Calculated properties

[AM05] IrRuSc2 (space group P4/mmm, tetragonal): average volume per atom = 16.0 A^3/atom
[DFT-r2SCAN] Y3Pt2Si2 (space group Cmcm): mean imaginary part of the interband dielectric function from 800 to 2500 nm = 24
[r2SCAN with HSE06 band edges] Li4CaB2O6 (space group Pnnm, orthorhombic), vacancy on the Ca sublattice (remark: further charges may be stable): unpaired electron count at charge -1 = 1, unpaired electron count at charge -2 = 0.00
[DFT-r2SCAN] InAuBa2 (space group P4/mmm, tetragonal): D(E_F) with spin-orbit interaction = 0.65 per eV per atom
[r2SCAN+rVV10] MnRb6P4 (space group P63mc, hexagonal): magnetization = 0.031 T, spin polarization P at the Fermi energy = 100 %
[r2SCAN with HSE06 band edges] alpha-calcium fluoride, Li-for-Ca substitution: photoluminescence linewidth at room temperature for recombination of a conduction-band electron with the defect in charge state 0 = 1.06 eV
[DFT-r2SCAN] Y8P3OS4 (space group R-3m): daylight transmittance of a 10 nm film = 85 %, hyperbolic bandwidth = 0.00 eV, mean imaginary part of the interband dielectric function from 800 to 2500 nm = 9.6
[r2SCAN+D4] Hf3Te2 (space group I4/mmm): interlayer slip barrier per unit area = 5.32 meV/Å², energy barrier for interlayer sliding at the more resistant gap if two exist = 5.32 meV/Å²
[DFT-HSE06] Li2SeO4·H2O (space group P21, monoclinic): calculated bandgap energy = 6.44 eV
[DFT-HSE06] Au2NiGeO4 (space group P2/m, monoclinic): calculated smallest direct band-gap energy E_g,dir = 1.06 eV
[DFT-r2SCAN] Zr5Si2As (space group I4/mcm, tetragonal): mean imaginary part of the interband dielectric function from 800 to 2500 nm = 34
[WC] AuGeSb (space group F-43m, cubic): calculated bandgap energy = 0.00 eV
[DFT-r2SCAN] Ga2Ni2La (space group Fddd, orthorhombic): avg. Bader charge (La) = 1.47 e, avg. Bader charge (Ni) = -0.57 e, avg. Bader charge (Ga) = -0.16 e
[rev-vdW-DF2] sulfur (S) (space group C2/c, monoclinic), +0.75% biaxial strain in the (100) plane: average volume per atom = 25.2 A^3/atom; vs experiment: unstrained S (Fddd): volume = 25.32 Å³/atom (diffraction)
[DFT-r2SCAN] TlAu2Fr2 (space group C2/c, monoclinic): DOS(E_F) = 0.33 per eV per atom
[G0W0+BSE] rock-salt KBr (space group Fm-3m): E_b (lowest direct exciton) = 0.810 eV, optical gap (lowest bright exciton) = 6.554 eV, 589 nm refractive index with excitonic contributions included = 1.668; vs experiment: exciton binding energy = 0.7 eV (tightly bound (Frenkel) exciton), refractive index = 1.5 (rounded value)
[Meep, on r2SCAN with the gap of HSE06] IrCoY2H12 (space group R-3m, rhombohedral): WGP ER (λ = 193 nm) = 35.2 dB, wire-grid polarizer transmittance at 193 nm = 24 %
[r2SCAN with spin–orbit coupling] IrCo3Sc2 (space group P63/mmc, hexagonal): orbital magnetic moment of cobalt with spins along c = 0.074 μ_B, orbital moment per Sc atom (M ∥ a) = -0.005 μ_B, orbital moment per Co atom (M ∥ a) = 0.061 μ_B
[DFT-r2SCAN] In4AgCu (space group I4/mcm, tetragonal): single-crystal elastic constant C11 = 100 GPa, single-crystal elastic constant C12 = 46.2 GPa, single-crystal elastic constant C13 = 50.6 GPa, single-crystal elastic constant C33 = 109 GPa, single-crystal elastic constant C44 = 19.8 GPa, single-crystal elastic constant C66 = 22.7 GPa
[r2SCAN+rVV10] monolayer InSe on Ni(111): unrelaxed interfacial cleavage energy = 1.03 J/m2, height of the monolayer above the substrate surface = 2.23 Å, work function Φ of the contact = 5.04 eV, change in vacuum level upon adsorption of the 2D material = -0.512 eV
[DFT-HSE06] RbSmC2O6(11-1) slab (space group C2/c, monoclinic), SmCO3 termination above O, from the bulk band edges (remark: 4f levels left out): surface ionisation energy = 6.90 eV
[r2SCAN+U] MnBaO2Br (space group Cmcm, orthorhombic): energy above the hull (EAH) = 0.0 meV/atom, ρ = 4.57 g cm⁻³
[DFT-r2SCAN] AgAu5Sn (space group C2/c): Ag 4d projected DOS at the Fermi level (states/eV per Ag atom) = 0.036, Au 5d projected DOS at the Fermi level (states/eV per Au atom) = 0.067, Sn 5s projected DOS at the Fermi level (states/eV per Sn atom) = 0.085, Sn 5p projected DOS at the Fermi level (states/eV per Sn atom) = 0.39
[DFT-r2SCAN] Ce3N4 (space group R-3m, rhombohedral): electron effective mass m_n* (density of states) = 19 m_0, effective DOS N_c (T = 300 K) = 2.1e+21 cm⁻³, energy of the next conduction band above the lowest one = 0.04 eV, hole effective mass = 1.5 m_0, density of states effective mass of holes = 4.5 m_0, valence band effective density of states N_v at room temperature = 2.4e+20 cm⁻³
[r2SCAN with spin–orbit coupling] AlCuGeTe4 (space group I-4, tetragonal) (remark: The undoped crystal's own electrons and holes change the coefficient by 10 μV/K or more up to 10¹⁸ per cm³ at 300 K, up to 10¹⁹ at 600 K and up to 10²⁰ at 900 K, and the second set's often at heavier doping and lower temperature too. Those values hang on the gap, and on giving electrons and holes the same relaxation time. r2SCAN usually makes a gap too narrow. HSE06 gives these bands a gap of 0.56 eV): intrinsic σ/τ at room temperature = 0.036 ×10¹⁸ per Ω m s, intrinsic σ/τ at 600 K = 0.48 ×10¹⁸ per Ω m s, intrinsic σ/τ at 900 K = 1.6 ×10¹⁸ per Ω m s
[DFT-r2SCAN] Pb5ZnGa6S15 (space group Ama2): avg. Bader charge (Pb) = 1.13 e, avg. Bader charge (Zn) = 0.97 e, avg. Bader charge (Ga) = 1.30 e, avg. Bader charge (S) = -0.96 e
[r2SCAN with HSE06 band edges] ZrCuSiAs-type ZnLaAsO, Mg-for-La substitution, in the growth that favours it most: formation energy (E_F = E_g/2) = 1.06 eV
[r2SCAN+rVV10] Sc3AsTe3 (space group P21/m, monoclinic): Sc root mean square displacement (1D RMSD) at 0 K = 0.048 Å, As root mean square displacement (1D RMSD) at 0 K = 0.040 Å, Te root mean square displacement (1D RMSD) at 0 K = 0.039 Å
[DFT-r2SCAN] AuCuTa2 (space group P4mm, tetragonal): D(E_F) with spin-orbit interaction = 0.69 per eV per atom
[DFT-r2SCAN] Pt9TiY2 (space group P4/mmm, tetragonal): ħω_p = 3.69 eV, RMS Fermi velocity = 3.99 ×10⁵ m/s, resistivity–mean free path product (ρλ) = 16.9 ×10⁻¹⁶ Ω m², smallest intraband plasma frequency = 3.37 eV, maximum plasma energy ħω_p = 3.84 eV, best-axis ρλ = 15.5 ×10⁻¹⁶ Ω m²
[r2SCAN with HSE06 band edges] celestine (SrSO4) (space group Pnma), C on O's site, site 4c at 0.41 0.25 0.91: unpaired electron count at charge +4 = 0.00, unpaired electron count at charge +2 = 0.00, unpaired electron count at charge +1 = 1, unpaired electron count at charge 0 = 0.00, unpaired electron count at charge -1 = 1, unpaired electron count at charge -2 = 0.00
[r2SCAN+rVV10 with HSE06 band edges] Zr2SeS3 (space group C2/m), interstitial Se, in the growth that favours it most (remark: further charges may be stable): formation energy (E_F = E_g/2) = 1.46 eV